Computed values

ZnAuCu₂Sc₄ (R-3m) was studied in DFT-r2SCAN, where its volume equals 18 Å³/atom. ordered La₃IrTe₁.₅Se₀.₅ (C2/m) was studied in r2SCAN+rVV10, where its electrons per atom (filled shells, Te 5s) equals 1.6, its band centre from the Fermi level (filled shells, Te 5s) equals -11.59 eV, its electrons per atom (filled shells, Te 5p) equals 4.5, its band centre from the Fermi level (filled shells, Te 5p) equals -3.25 eV, its electrons per atom (filled shells, Se 4p) equals 4.5 and its band centre from the Fermi level (filled shells, Se 4p) equals -4.15 eV. Within r2SCAN + spin-orbit coupling, positive charge carriers (holes) in LaSb₃O₉ (Cmcm) is found to have a highest power factor over relaxation time (300 K) of 9.1 ×10¹⁰ W/(m K² s), a highest power factor over relaxation time (600 K) of 17 ×10¹⁰ W/(m K² s) and a highest power factor over relaxation time (900 K) of 22 ×10¹⁰ W/(m K² s). Within r2SCAN with HSE06 band edges, the H interstitial (Hᵢ) in WSrBa₂O₆ (C2/m) (growth conditions giving the lowest defect formation energy) is found to have a formation energy with Fermi level in mid gap of 0.15 eV. Within r2SCAN + spin-orbit coupling, conduction electrons in TaLi₂O₃ (C2/m) (remark: The undoped crystal's own electrons and holes change the coefficient by 10 μV/K or more up to 10¹⁸ per cm³ at 600 K and up to 10²⁰ at 900 K, and the second set's often at heavier doping and lower temperature too. Those values hang on the gap, and on giving electrons and holes the same relaxation time. r2SCAN usually makes a gap too narrow. HSE06 gives these bands a gap of 1.46 eV) is found to have a Seebeck coefficient at 900 K (doping 1e+18 per cm³) of -8 μV/K, a Seebeck coefficient at 900 K (doping 1e+19 per cm³) of -213 μV/K, a Seebeck coefficient at 900 K (doping 1e+20 per cm³) of -357 μV/K and a Seebeck coefficient at 900 K (doping 1e+21 per cm³) of -172 μV/K. Within r2SCAN + spin-orbit coupling, conduction electrons in tetragonal BiOBr (P4/nmm) is found to have a Seebeck coefficient at 300 K (doping 1e+18 per cm³) of -422 μV/K, a Seebeck coefficient at 300 K (doping 1e+19 per cm³) of -229 μV/K, a Seebeck coefficient at 300 K (doping 1e+20 per cm³) of -83 μV/K and a Seebeck coefficient at 300 K (doping 1e+21 per cm³) of -17 μV/K. CrAgTl₂Br₆ (P2₁/c) was studied in r2SCAN+U+rVV10, where its energy above hull equals 15 meV/atom, its density equals 6.14 g/cm³ and its formation energy with spin-orbit coupling equals -0.824 eV/atom. Within r2SCAN+rVV10, SnSiSe₃ (P-31m) is found to have a resistivity times mean free path along worst axis of 40.0 ×10⁻¹⁶ Ω m². Nb₂CSb₂ (R-3m) was studied in r2SCAN+rVV10, where its colour CIELAB (L*) equals 78, its colour CIELAB (a*) equals 1, its colour CIELAB (b*) equals 0.00 and its colour CIELAB (C*) equals 1. Within r2SCAN+rVV10, the (110) facet of InRh₂Fe (Fm-3m) (t_film = 4.4 Å) is found to have a work function of 4.6 eV. Within DFT-r2SCAN, ReK₂F₆ (P-3m1) is found to have a field gradient Vzz (K) of -0.77 ×10²¹ V/m², a field gradient's asymmetry (K) of 0.00, a quadrupole coupling size (K) of 1.13 MHz, a highest NQR line (K) of 0.565 MHz, a field gradient Vzz (Re) of 8.15 ×10²¹ V/m² and a field gradient's asymmetry (Re) of 0.00. Nb2Se (P4/nmm) (+1% biaxial strain in the (001) plane) was studied in rVV10, where its volume equals 20 Å³/atom. When unstrained Nb2Se (C2/m) is measured, the volume is 18.51 Å³/atom (diffraction). Within DFT-r2SCAN, GaCoIr₂ (Fm-3m) is found to have a mean Bader charge (Ir) of -0.72 e, a mean Bader charge (Co) of 0.58 e and a mean Bader charge (Ga) of 0.86 e. RuY₃Sr (Pmma) was studied in DFT-r2SCAN, where its magnetisation equals 0.057 T and its spin polarisation at Fermi level equals 26 %. AgAl₂O₇B₂ (C2) was studied in DFT-r2SCAN, where its field gradient Vzz (Ag) equals -16.3 ×10²¹ V/m², its field gradient's asymmetry (Ag) equals 0.28, its field gradient Vzz (Al) equals -3.05 ×10²¹ V/m², its field gradient's asymmetry (Al) equals 0.26, its quadrupole coupling size (Al) equals 10.8 MHz and its highest NQR line (Al) equals 3.20 MHz. NiV(BO3)2 (P-1) (at 600 K) was studied in r2SCAN+U, where its median free path (heat carriers) equals 11 nm, its median speed (heat carriers) equals 4.3 km/s and its median lifetime (heat carriers) equals 2.3 ps. Within DFT-r2SCAN, Pd4Ag3Au (I4/mmm) is found to have a unscreened plasma energy of free electrons of 6.28 eV, a plasmonic quality −ε1/ε2 at 633 nm of 0.45, a sunlight absorbed by an opaque piece of 35 %, a daylight through a 10 nm film of 32 %, a width of hyperbolic range of 0.00 eV and a mean interband ε2 from 800 to 2500 nm of 21. Within optB86b-vdW+U, BiGd₄SbO₄ (P4/mmm) is found to have a magnetic moment of 2.8 μB/atom. TlCl (Cmcm) was studied in PET-OMat-S (machine-learned potential) (remark: doubtful: it includes the strain energy of another functional's geometry), where its formation energy equals -1.1 eV/atom. Measurements on TlCl (Pm-3m) find a formation enthalpy of -204.9 kJ/mol (298 K). Within r2SCAN+rVV10, non-crystalline 51.5Al₂O₃–48.5SiO₂ (mol%) (remark: a learned potential made the glass) is found to have a harmonic heat capacity (500 K) of 1.00 J/(g K) and a harmonic heat capacity (600 K) of 1.06 J/(g K). Y₂SiCl₂ (R-3m) was studied in r2SCAN+rVV10 shifted to the HSE06 gap, where its theoretical onset above band gap equals 0.53 eV, its onset of direct absorption at 10 per μm equals 0.88 eV and its efficiency of an ideal solar cell 0.5 μm thick by direct absorption equals 4.7 %. Ta₄NbTi (F-43m) (in the TiNbCr₄ lattice) was studied in TPSS, where its theoretical band gap equals 0.0 eV. Within r2SCAN with HSE06 band edges, Y vacancy in Y3ScO6 (R-3) is found to have a unpaired electrons (charge +1) of 0.00, a unpaired electrons (charge 0) of 1, a unpaired electrons (charge -1) of 0.00, a unpaired electrons (charge -2) of 1 and a unpaired electrons (charge -3) of 0.00. Within r2SCAN+U+rVV10, RbCaCoBr5 (C2/c) is found to have a mean spins with what they induce (Co) of 3 μB.